monoclinic Bi<sub>4</sub>FeS<sub>7</sub> [C2/m, monoclinic] by r²SCAN -> energy above the hull (EAH) 31 meV atom⁻¹, ρ<sub>calc</sub> 6.31 g/cm^3, E<sub>form</sub> (SOC) -0.308 eV/atom
orthorhombic AuMg<sub>6</sub>Pt<sub>5</sub> [Cmmm, orthorhombic] by r²SCAN -> R at λ = 450 nm 60 %, R at λ = 550 nm 62 %, R at λ = 633 nm 63 %, R at λ = 650 nm 63 %
trigonal Mg<sub>3</sub>O<sub>11</sub>Ta<sub>6</sub> [P-3m1, trigonal] by HSE06+SOC -> intrinsic Seebeck coefficient at 600 K -215 μV K⁻¹, intrinsic Seebeck coefficient at 900 K -197 μV K⁻¹
amorphous Al78P12Si10 oxide by r²SCAN+rVV10 (remark: a learned potential made the glass) -> c<sub>v</sub> (harmonic, 100 K) 0.233 kJ/(kg K), c<sub>v</sub> (harmonic, 150 K) 0.398 kJ/(kg K), c<sub>v</sub> (harmonic, 200 K) 0.545 kJ/(kg K), c<sub>v</sub> (harmonic, 250 K) 0.667 kJ/(kg K), c<sub>v</sub> (harmonic, 300 K) 0.766 kJ/(kg K), c<sub>v</sub> (harmonic, 400 K) 0.907 kJ/(kg K)
Fm-3m Li<sub>2</sub>O(111)/P6<sub>3</sub>/mmc CuAlO<sub>2</sub>(10-10) heterojunction by r²SCAN+rVV10 with HSE06 band edges -> valence band offset (film relative to the substrate) 0.944 eV, conduction band offset (film relative to the substrate) 4.11 eV
trigonal BaLaNi<sub>2</sub>Sb<sub>2</sub> [P-3m1, trigonal] by r²SCAN+rVV10 -> interband part of Im ε(ω) at a photon energy of 0.5 eV 35, interband part of Im ε(ω) at a photon energy of 0.75 eV 14, interband part of Im ε(ω) at a photon energy of 1 eV 21, interband part of Im ε(ω) at a photon energy of 1.25 eV 14, interband part of Im ε(ω) at a photon energy of 1.5 eV 15, interband part of Im ε(ω) at a photon energy of 2 eV 9.6
orthorhombic Ca<sub>2</sub>O<sub>5</sub>PdSr [Immm, orthorhombic] by HSE06 -> calculated smallest valence-to-conduction band separation at the same k-point 1.74 eV, calculated E<sub>g</sub> (with SOC) 1.47 eV
triclinic Cl<sub>13</sub>Mo<sub>6</sub>Na [P-1, triclinic] by r²SCAN+U and r²SCAN+U+rVV10 -> high-frequency dielectric constant 4.07, lattice contribution to the permittivity ε<sub>latt</sub> 1.37, optical refractive index 2.02, birefringence magnitude 0.089, normal-incidence reflectance below the band gap 0.114, electronic dipole polarizability 57.4 Å³ per formula unit
VTiNbS6 [Cm], -1.5% uniaxial strain along [010] by r²SCAN+D3(BJ) -> mean density of states in a window of roughly ±0.2 eV centred on E<sub>F</sub> 0.188 states/eV per atom, degree of spin polarisation around E<sub>F</sub> 54.17 %, max. atomic spin moment m<sub>s</sub> 1.225 Bohr magnetons
monoclinic Se<sub>2</sub>TeZn<sub>3</sub> (33-1) [Cc, monoclinic], Zn-terminated, with Zn<sub>2</sub>TeSe<sub>2</sub> beneath and, on the other side, Zn<sub>2</sub>TeSe<sub>2</sub>-terminated, with Zn beneath by r²SCAN+rVV10 -> average surface energy of the two slab faces 0.50 J/m2, average isotropic surface stress (positive = tensile) 0.3 N/m
Ba3Y2WO9 [P-3m1] by r²SCAN -> m<sub>h</sub> (∥ ab) 1.5 m0, c-axis hole mass m<sub>h</sub>,c 8.3 m0
monoclinic ordered MgGa<sub>0.5</sub>Al<sub>0.5</sub> [P2<sub>1</sub>/m, monoclinic] by r²SCAN -> Fermi-level density of states 0.28 per eV per atom
La2Sc3GaN6 [Pm] by PET-OMAD-S (machine-learned potential) -> lowest zone-center optical phonon frequency (negative if imaginary) 39.17 1/cm
cubic B<sub>4</sub>CaPd<sub>12</sub> [Im-3, cubic] by r²SCAN -> volume per atom 14 Å^3/atom
orthorhombic AuCZr<sub>3</sub> [Cmcm, orthorhombic] by r²SCAN -> real dielectric function ε<sub>1</sub>(633 nm) -2.4, ε<sub>2</sub> at 633 nm 17
lithium cobalt phosphate (LiCoPO4) [Cc] by HSE06 -> volume per atom 12 Å^3/atom; vs experimental value: LiCoPO4 (Pnma): volume = 10.15 Å³/atom (243 K, diffraction)
alpha-GaN, aluminum–scandium complex (Al<sub>Ga</sub>–Sc<sub>Ga</sub>) by HSE06 (remark: shallow levels aren't counted) -> equilibrium charge state over the whole gap 0 e
monoclinic Cl<sub>5</sub>NpTl [C2/c, monoclinic] by r²SCAN+rVV10 -> volume per atom 30 Å^3/atom
tetragonal Ca<sub>3</sub>O<sub>4</sub>Zn [P4/mmm, tetragonal] by r²SCAN -> percent a-axis strain at 1% volumetric strain 0.35, relative change in cell parameter c (%) for a relative volume change of 1% 0.30
orthorhombic As<sub>2</sub>LaPd<sub>5</sub> [Immm, orthorhombic] by r²SCAN -> elastic stiffness C44 5.2 GPa, elastic stiffness C55 35.2 GPa, elastic stiffness C66 30.3 GPa
tetragonal Cl<sub>2</sub>F<sub>2</sub>Rb<sub>2</sub>Zn [I4/mmm, tetragonal] by r²SCAN -> E<sub>form</sub> -2.4 eV/atom
hexagonal CrNbSi [P-62m, hexagonal] by r²SCAN -> frequency-pressure slope of the highest phonon mode 4.1 cm-1/GPa, Grüneisen parameter of the highest-frequency mode 1.51, minimum mode Grüneisen parameter for frequencies at or above 50 cm-1 1.12, incompressibility 172 GPa
P-3m1 MgBr<sub>2</sub>(0001) on P4<sub>2</sub>/mnm SnO<sub>2</sub>(100) by r²SCAN+rVV10 -> work of separation 0.234 J/m2, d<sub>min</sub> (film–substrate) 3.19 Å, dipole-induced potential shift at the interface -0.301 eV
orthorhombic ordered Mg<sub>0.5</sub>Zn<sub>0.5</sub>Se [Pmn2<sub>1</sub>, orthorhombic], native selenium interstitial (Se<sub>i</sub>) by r²SCAN+rVV10 with HSE06 band edges -> zero-phonon line energy E<sub>ZPL</sub> for capture of a hole by the defect with charge -2 2.46 eV, Franck–Condon shift for hole capture at charge -2 0.76 eV, average phonon energy ⟨ħω⟩ for hole trapping at a defect of charge -2 18 meV, classical barrier for nonradiative hole capture in charge state -2 0.96 eV, PL band maximum ħω_max for radiative capture of a VBM hole in charge state -2 1.70 eV, PL band width W(300 K) for hole capture by the -2 state 0.48 eV
fresnoite-type Na<sub>2</sub>O<sub>8</sub>P<sub>2</sub>V by r²SCAN+U -> magnetization M 0.0 μ_B/atom
tetragonal Be<sub>2</sub>GeN<sub>4</sub>Si [I-4, tetragonal], electron carriers by HSE06+SOC -> max. power factor/τ (Seebeck magnitude ≥ 100 μV/K, T = 300 K) 6.5 ×10¹⁰ W/(m K² s)
monoclinic CuNdS<sub>2</sub> [P2<sub>1</sub>/c, monoclinic], native neodymium interstitial (Nd<sub>i</sub>) by HSE06 (remark: further charges may be stable; 4f levels left out) -> (3+/2+) CTL above the VBM 1.43 eV, (3+/2+) CTL below the CBM 0.64 eV, (2+/1+) CTL above the VBM 1.66 eV, (2+/1+) CTL below the CBM 0.41 eV, (1+/0) CTL above the VBM 2.05 eV, (1+/0) CTL below the CBM 0.02 eV
Tb4PtGa12 [Im-3m] by r²SCAN -> phonon energy ħω below which 50% of the resistivity ρ(77 K) arises 12 meV
tetragonal CaCdCs<sub>2</sub>Sb<sub>2</sub> [P-4m2, tetragonal] by N12 -> hole effective mass (harmonic mean over directions) 0.605 m0, Voigt–Reuss–Hill shear modulus 9.95 GPa, VRH Young's modulus 24.64 GPa, elastic constant C<sub>11</sub> 38.17 GPa, elastic constant C<sub>12</sub> 7.86 GPa
triclinic C<sub>12</sub>H<sub>14</sub>N<sub>4</sub>O<sub>3</sub> [P-1, triclinic] by r²SCAN+rVV10 -> elastic stiffness C11 25.6 GPa, elastic stiffness C12 8.3 GPa, elastic stiffness C13 8.2 GPa, elastic stiffness C22 20.5 GPa, elastic stiffness C23 7.2 GPa, elastic stiffness C33 22.8 GPa
Pt2NiIn4 [R-3m], (10-11) surface, 3.6 Å film by PBEsol -> surface energy σ 0.9 J/m2
tetragonal Ag<sub>5</sub>Al [P4/mmm, tetragonal], under uniaxial strain of +0.75% in the [100] direction by HSE06 -> mean density of states in a window of roughly ±0.2 eV centred on E<sub>F</sub> 0.245 states/eV per atom, energy difference ΔE with respect to the unstrained lattice 0.345 meV atom⁻¹, axial stress under uniaxial loading (tensile positive) 0.881 GPa